VOCl (Pmmn): theory against experiment

Néel temperature. Calculations give 33 K with r2SCAN+U+rVV10. Measurements give 80 K and 80.5 K (orthorhombic).

Formation energy. Calculations give -2.344 eV/atom with HSE, -1.936 eV/atom with vdW-DF-cx, -2.291 eV/atom with HSE06+D3, -1.812 eV/atom with GGA-PBE, -1.888 eV/atom with BEEF-vdW, -2.34 eV/atom with LAK, -1.82 eV/atom with PBE+D3, -1.819 eV/atom with PBE+D3(BJ), -2.26 eV/atom with r2SCAN+D4, -1.871 eV/atom with GGA-PBEsol, -2.063 eV/atom with LDA, -2.219 eV/atom with r²SCAN, -2.224 eV/atom with r2SCAN+D3(BJ) and -2.167 eV/atom with MS2. Experiment gives -607 kJ/mol, or -2.097 eV/atom (formation enthalpy, 298.15 K).

Volume. Calculations give 16.18 Å³/atom with rev-vdW-DF2, 16.99 Å³/atom with r²SCAN, 16.9 Å³/atom with LAK, 16.24 Å³/atom with r2SCAN+D3, 16.44 Å³/atom with rVV10, 16.08 Å³/atom with optB86b-vdW, 18.62 Å³/atom with GGA-PBE, 16.08 Å³/atom with GGA-PBEsol, 17.14 Å³/atom with r2SCAN+U, 16.25 Å³/atom with optB88-vdW, 18.47 Å³/atom with PBE0, 18.54 Å³/atom with HSE, 16.68 Å³/atom with SCAN and 15.12 Å³/atom with LDA. Measurements give 16.44 Å³/atom (diffraction).

Density. Calculations give 3.477 g/cm³ with r2SCAN+D3(BJ), 3.02 g/cm³ with GGA-PBE, 3.31 g/cm³ with r2SCAN+U, 3.49 g/cm³ with r2SCAN+rVV10, 3.502 g/cm³ with rev-vdW-DF2, 3.514 g/cm³ with PBE+D3(BJ), 3.34 g/cm³ with r²SCAN and 3.46 g/cm³ with r2SCAN+U+rVV10. Experiment gives 3.45 g/cm³ (TiOCl type, single crystal, calculated from lattice constants, X-ray), 3.44 g/cm³ (FeOCl type, 293 K, pycnometry) and 3340 kg/m³, or 3.34 g/cm³ (298 K).

Band gap. Calculations give 0.00 eV with GGA-PBEsol, 0.62 eV with TASK, on the r2SCAN+U+rVV10 structure, 0.00 eV with vdW-DF-cx, 0.00 eV with GGA-PBE, 2.19 eV with GW (G0W0 from r2SCAN), 3.00 eV with HSE06+D3, 3.83 eV with PBE0, 3.03 eV with HSE06, on the r2SCAN+U+rVV10 structure, 0.90 eV with r²SCAN, 1.40 eV with r2SCAN+DMFT at 600 K, paramagnetic, on the r2SCAN+U+rVV10 structure, 3.03 eV with HSE, 2.19 eV with G0W0 from r2SCAN, on the r2SCAN+U+rVV10 structure, 2.53 eV with G0W0 from r2SCAN+U with spin-orbit coupling, on the r2SCAN+U+rVV10 structure and 0.00 eV with LDA. Measurements give 2.0 eV and 2.1 eV (optical gap, roughly, at an unstated temperature, by optical absorption, on thin flakes).